Formula	Symmetry	System	Functional	Remark	Result	lab value
Sr3Al4Ge2	#189	-	r2SCAN meta-GGA	-	modulus of rigidity 30.1 GPa; elastic modulus (E) 75.4 GPa; Poisson's ratio (μ) 0.25; density ρ 3.96 g/cc; bulk modulus (K) 50.2 GPa; elastic anisotropy (universal index) 0.33	-
IrB2	#59	-	r2SCAN meta-GGA	-	ΔEf -0.12 eV/atom	-
Cs2Hg2UCl6	#12	-	r2SCAN+rVV10 shifted to the HSE06 gap	-	direct-transition absorption onset at α = 1 × 10⁴ cm⁻¹ 3.92 eV; calculated absorption onset relative to the band gap 0.96 eV; direct-transition absorption onset at α = 10 × 10⁴ cm⁻¹ 4.08 eV; α at 589 nm (direct transitions only) 0.00 per μm; maximum theoretical PV efficiency for a 0.5-micrometer-thick absorber (direct absorption only) 0.6 %	-
Cd5SeS4	R3m	interstitial Se, in the growth that favours it most	r2SCAN+rVV10 with HSE06 band edges	-	defect formation energy at the valence band maximum (q = +2) 1.34 eV; defect formation energy at the valence band maximum (q = +1) 1.40 eV; defect formation energy at the valence band maximum (q = 0) 1.74 eV; defect formation energy at the valence band maximum (q = -1) 4.27 eV	-
K3VO3S	#11	substitutional N on the O site, site 2e at 0.69 0.25 0.52	r2SCAN with HSE06 band edges	further charges may be stable	number of unpaired electrons per defect of charge 0 1; number of unpaired electrons per defect of charge -1 0.00	-
MgGa2Te3Se	#1	-	r2SCAN+rVV10	-	elastic modulus c44 27.7 GPa; elastic modulus c55 27.7 GPa; elastic modulus c66 22.3 GPa; elastic modulus c14 1.2 GPa; elastic modulus c15 -3.6 GPa; elastic modulus c16 3.2 GPa	-
SnZrBr6	C2/m	In substituting for Sn, 1 in 4	r2SCAN+D3(BJ)	-	cell parameter a 6.938 angstrom; lattice parameter b 11.53 angstrom; lattice parameter c 6.868 angstrom; average of the 6 shortest interatomic distances from the doping site 2.853 angstrom; volumetric strain based on volume per atom -0.786 %	-
La2NiPdSi4	#38	-	r2SCAN meta-GGA	-	La 5d orbital occupancy per atom 2.3; occupied La 5d band center relative to the Fermi level -2.68 eV; La 4f orbital occupancy per atom 0.2; occupied La 4f band center relative to the Fermi level -1.89 eV; Ni 3d orbital occupancy per atom 8.8; occupied Ni 3d band center relative to the Fermi level -2.35 eV	-
LaY2AlN	#123	-	DFT (PBEsol)	doubtful: the cell and its end members may not have kept one structure	mixing energy relative to La3AlN and Y3AlN in the Pm-3m structure 41.56 meV/atom	-
orthorhombic Fe3Al2Si4(001)/monoclinic ZrSe3(101) interface	-	-	r2SCAN+rVV10 with HSE06 band edges	this method failed a lab check: a barrier's change between two metals on one substrate	electron injection barrier 0.74 eV; hole injection barrier 0.21 eV	-
Na3LaTb2S6	#12	-	r2SCAN meta-GGA	4f levels left out	distance to the convex hull 6 meV/atom; density ρ 4.18 g/cc	-
C6I6	#14	-	HSE06+D3	-	cell parameter a 8.964 angstrom; lattice parameter b 4.472 angstrom; lattice parameter c 18.02 angstrom; density ρ 4.272 g/cc; average nearest-neighbor distance 1.746 angstrom; conventional unit-cell parameter β 116.2 deg	a = 8.87, b = 4.29 Å (on the paper's own axes)
Cu5O4F	#1	-	HSE06 hybrid DFT	-	calculated band gap 1.82 eV	-
Zr3CoSi3	C2/m	-	r2SCAN meta-GGA	-	⟨V_Bader⟩(Zr) 14.8 Å3; ⟨V_Bader⟩(Co) 14.0 Å3; ⟨V_Bader⟩(Si) 19.0 Å3	-
As2OS2	C2/m	-	MACE-MPA-0+D3(BJ) (machine-learned potential)	without LO-TO splitting	top zone-centre optical mode 586 cm-1	-
Sr2Sn2SeS3	#139	-	PET-MAD-S 1.6 (machine-learned potential)	-	ΔEf -1.45 eV/atom	-
CaOs2O6	P42/mnm	-	r2SCAN meta-GGA	-	modulus of rigidity 79 GPa; elastic modulus (E) 211 GPa	-
YMn2Ga2C	#123	-	r2SCAN meta-GGA	-	electronic density of states at the Fermi level N(EF) 0.33 per eV per atom	-
LiInNb3Cl9(100) slab	#2	Li-terminated, with In beneath, from the bulk band edges	r2SCAN meta-GGA	-	E_vac − E_VBM 5.04 eV	-
KY(SeO3)2	#62	-	r2SCAN meta-GGA	-	κ_lat along the a axis at 300 K from the phonon Boltzmann equation in r2SCAN 0.75 W/m·K; lattice contribution to the thermal conductivity along b at 300 K (Boltzmann transport, r2SCAN meta-GGA) 1.65 W/m·K; lattice thermal conductivity along the c axis at 300 K (BTE, r2SCAN) 0.87 W/m·K; Λ50 at 300 K (phonon BTE, r2SCAN) 7.6 nm; r2SCAN-BTE orientationally averaged lattice thermal conductivity at 300 K in the isotopically pure limit 1.09 W/m·K; four-phonon contribution to the total scattering rate of heat-carrying phonons at 300 K (BTE, r2SCAN) 25.3 %	-
Pd4PtCu	#10	-	r2SCAN meta-GGA	-	magnetisation μ0M 0.13 T; spin polarization at the Fermi level -20 %	-
CaAc2VO6	#14	-	r2SCAN+U	-	mean V spin magnetic moment including the spin polarization it induces 1 μ_B	-
CsPt4O8	#166	-	r2SCAN meta-GGA	-	ΔEf -0.72 eV/atom	-
Sc3Fe8Zn	#160	-	r2SCAN meta-GGA	-	calculated band gap 0.00 eV	-
Ga2AlAs3	Cmc21	-	HSE06 hybrid DFT	-	longest As bond length in the first coordination shell 2.467 angstrom	-
ZnPt3O6	#65	negative charge carriers (e⁻)	r2SCAN + SOC	The undoped crystal's own electrons and holes change the coefficient by 10 μV/K or more up to 10²⁰ per cm³ at 600 K and up to 10²⁰ at 900 K, and the second set's often at heavier doping and lower temperature too. Those values, of which some even have their sign reversed, hang on the gap, and on giving electrons and holes the same relaxation time. r2SCAN usually makes a gap too narrow. HSE06 gives these bands a gap of 1.12 eV	(PF/τ)_max (300 K) 22 ×10¹⁰ W/(m K² s); (PF/τ)_max (600 K) 38 ×10¹⁰ W/(m K² s); (PF/τ)_max (900 K) 47 ×10¹⁰ W/(m K² s)	-
KLaMn2O6	#225	-	r2SCAN+U	-	calculated minimum direct band gap 0.84 eV	-
BaPdZnGa	#160	-	r2SCAN meta-GGA	-	bulk modulus 54 GPa	-
SnSbTe	#164	-	r2SCAN+rVV10	-	ΔEf -0.10 eV/atom	-
Sc6SbP2Se3	#12	-	r2SCAN meta-GGA	-	electronic density of states at the Fermi level N(EF) 0.37 per eV per atom	-
IGZO glass (Ga:In:Zn = 68:25:7)	-	-	r2SCAN with HSE06's shift	a learned potential made the glass	RI at 633 nm 1.945	-
Ti4TaNb	P-1	-	r2SCAN meta-GGA	-	⟨q_Bader⟩(Ti) 0.57 e; ⟨q_Bader⟩(Ta) -1.52 e; ⟨q_Bader⟩(Nb) -0.78 e	-